Measured properties

composition, source, conventional cell volume
"Re6H12Pb3C2S2N4O26 (P-421m, 110 atoms per cell, 292 K, diffraction)", measured, "1524 Å³, or 13.85 Å³ per atom"
"C12H8ClCuNO (P-1, 48 atoms per cell, 293 K, diffraction)", measured, "498.8 Å³, or 10.39 Å³ per atom"
"C16H20CuN4O6 (P-1, 47 atoms per cell, 293 K, diffraction)", measured, "449.3 Å³, or 9.56 Å³ per atom"
"Sr2B4Rh5 (Fmmm, Z = 4, diffraction)", measured, "644.1 Å³, or 14.64 Å³ per atom"
"Ca2ZnSi2O7 (hardystonite, P-421m, Z = 2)", measured, "305.9 Å³, or 12.75 Å³ per atom"
"NaLi2BP2O8 (P-1, Z = 2, 293 K, diffraction)", measured, "294 Å³, or 10.50 Å³ per atom"
"Co2TiGa (Fm-3m, 16 atoms per cell)", measured, "200.2 Å³, or 12.51 Å³ per atom"
"Au3Tb3Sb4 (Au3Y3Sb4 type, I-43d, 40 atoms per cell)", measured, "951 Å³, or 23.78 Å³ per atom"
"Zn2SiO4 (R-3, R-3, hexagonal axes, 126 atoms per cell)", measured, "1566 Å³, or 12.43 Å³ per atom"
"Y (P63/mmc, 2 atoms per cell, literature value to which the La-Y film series was scaled)", measured, "66.06 Å³, or 33.03 Å³ per atom"
"Zr4Re2N (eta (filled Ti2Ni type), Fd-3m, 112 atoms per cell)", measured, "1870 Å³, or 16.70 Å³ per atom"
"Ag2O (cubic, Pn-3m, Z = 2, 298 K)", measured, "105.2 Å³, or 17.53 Å³ per atom"